formula	space group	system	theory	remark	highest optical phonon frequency at Γ [1/cm]	measured
tetragonal Fr2GeCl4	I4/mmm	-	PBEsol	without LO-TO splitting	185	-
cubic ZnMgSi	F-43m	-	PBEsol	without LO-TO splitting	252	-
delafossite LaCuO2	R-3m	-	PET-OMat, harmonic, on a structure that the potential relaxed and DFT didn't	without LO-TO splitting	633	highest zone-centre phonon 652 cm⁻¹ (3-layer polytype, powder, Raman)
tetragonal Ag3Ni2	I4/mmm	-	SevenNet-l3i5 (machine-learned potential)	without LO-TO splitting	217	-
chalcopyrite ZnSiAs2	-	-	PBEsol	without LO-TO splitting	389	-
SrTa6O16	Amm2	-	r²SCANh	without LO-TO splitting	913	-
orthorhombic Mg14Si5O24	Pbam	+2% biaxial strain in the (001) plane	PBEsol	without LO-TO splitting	990	-
perovskite YTiO3	Pnma	-	r²SCAN+U	without LO-TO splitting	643	highest zone-centre phonon 650 cm⁻¹ (single crystal, 80 K, polarized Raman scattering)
Cs(O2)4	C2/m	-	r2SCAN	without LO-TO splitting	1514	-
La2Zn2PSbO2	P4mm	-1.5% uniaxial strain along [100]	r2SCAN	without LO-TO splitting	430	-
SmVO4	I41/a	-	r2SCAN	without LO-TO splitting	852	SmVO4 (I41/amd): highest zone-centre phonon 877 cm⁻¹ (Raman)
hexagonal CoTiGe	P-62m	-1.2% uniaxial strain along [11-20]	PBEsol	without LO-TO splitting	325	-
rhombohedral AgLi4Cl5	R3m	+1% uniaxial strain along [1-100]	r2SCAN	without LO-TO splitting	426	-
tetragonal Ni2MgO4	I41/a	-	PBEsol+U	without LO-TO splitting	651	-
monoclinic Hf2P2O12S	Cc	-	r2SCAN	without LO-TO splitting	1270	-
tetragonal HgNa2SiS4	I-42m	-	r2SCAN	without LO-TO splitting	527	-
ZnRh2O4	Fd-3m	-	r2SCAN	without LO-TO splitting	619	-
MnGaGe	P4/nmm	-2.4% uniaxial strain along [100], other dimensions held	MACE-MPA-0 (machine-learned potential)	without LO-TO splitting	222	-
tetragonal RuRb2ClBr5	I4mm	on the lattice of Cs2RuClBr5	PBEsol	without LO-TO splitting	301	-
monoclinic VCoO4	C2/m	-	r²SCAN+U	without LO-TO splitting	984	-
orthorhombic SnCdO3	Cmcm	-	PBEsol	without LO-TO splitting	645	-
rhombohedral YLaSeP	R3m	-	PET-MAD-S 1.6 (machine-learned potential)	without LO-TO splitting	262	-
SiAsTe3	R-3	-	r²SCAN+rVV10	without LO-TO splitting	510	-
orthorhombic YAsTe	Pnma	-	r²SCAN+rVV10	without LO-TO splitting	231	-
tetragonal CuBS2	I-42d	-0.5% uniaxial strain along [110]	PBEsol	without LO-TO splitting	662	-
Ba3Bi2ZnO9	P-3m1	-	r2SCAN	has imaginary modes; without LO-TO splitting	622	-
tetragonal PtTa	P4/mmm	-	EAM (force field)	doubtful: it relaxed to a cell whose proportions differ from the given one's by over 8%; without LO-TO splitting	136	-
Hg4S3Te	Amm2	on the lattice of Cd4S3Te	r2SCAN	without LO-TO splitting	270	-
Sr2AgGa	Amm2	-	MACE-MPA-0 (machine-learned potential)	doubtful: it relaxed to a cell whose proportions differ from the given one's by over 8%; without LO-TO splitting	134	-
monoclinic NiAu3W	C2/c	-	EAM (force field)	without LO-TO splitting	157	-
rhombohedral YInSc3N5	R3m	-	PET-OMAD-S (machine-learned potential)	without LO-TO splitting	628	-
cubic Mo5W3	Im-3m	-	PET-OMAD-S (machine-learned potential)	without LO-TO splitting	256	-